First-principles data

La3Hg2Sn4 (C2/m) by DFT-r2SCAN -> density of states within about 0.2 eV of the Fermi level 0.354 states/eV per atom, shear modulus (Hill average) 31.38 GPa, Young's modulus (Hill average) 79.47 GPa, Poisson's ratio (Hill average) 0.267, longitudinal speed of sound in a polycrystal 3.499 km/s, transverse speed of sound in a polycrystal 1.974 km/s
rhombohedral In (R-3m) by DFT-PBEsol -> density of states within about 0.2 eV of the Fermi level 0.517 states/eV per atom, Drude plasma energy (mean over directions) 9.794 eV, Drude plasma energy (in the basal plane) 9.517 eV, Drude plasma energy (along c) 10.33 eV, resistivity times mean free path, ρλ (mean over directions) 7.464 10⁻¹⁶ Ω m², resistivity times mean free path, ρλ (in the basal plane) 7.867 10⁻¹⁶ Ω m²; vs experimental value: In (I4/mmm): plasma energy = 10.9 eV (unrestricted Drude plus two-Lorentz fit)
orthorhombic CdHg3Rh2 (Cmmm) by SOGGA11 -> density of states within about 0.2 eV of the Fermi level 0.401 states/eV per atom
hcp Pb (P63/mmc), initial structure: hcp by DFT-HSE06 -> density of states within about 0.2 eV of the Fermi level 0.465 states/eV per atom, mean Fermi velocity 13.59 10⁵ m/s
hexagonal AgAu5 (P-62m) by DFT (LDA) -> density of states within about 0.2 eV of the Fermi level 0.287 states/eV per atom
Ba2MoO4 (I4/mmm), (001) surface, 20.2 Å film by DFT (LDA) -> density of states within about 0.2 eV of the Fermi level 0.438 states/eV per atom
trigonal Cu2LiP2Y(10-10) slab (P-3m1), d_slab = 10.2 Å by DFT-PBEsol -> density of states within about 0.2 eV of the Fermi level 0.144 states/eV per atom
rhombohedral Ag2GaY4Zn (R-3m), strained +3.38% in shear between [1-100] and [11-20] by DFT-HSE06 -> density of states within about 0.2 eV of the Fermi level 0.512 states/eV per atom, energy relative to the unstrained cell 2.819 meV/atom, shear stress 1.161 GPa
Cu2GaIn3 (P-4m2) by vdW-DF2 -> density of states within about 0.2 eV of the Fermi level 0.342 states/eV per atom
Au2CaMg, (10-10)-oriented film, around 9 Å in thickness, indices relative to the ordered structure's axes, outermost Au exchanged for Zn by DFT-PBEsol -> density of states within about 0.2 eV of the Fermi level 0.565 states/eV per atom
Au4Cu3 (Immm) by DFT-r2SCAN -> density of states within about 0.2 eV of the Fermi level 0.254 states/eV per atom
Cu5RhPt2 (P3m1) by DFT-r2SCAN -> density of states within about 0.2 eV of the Fermi level 0.570 states/eV per atom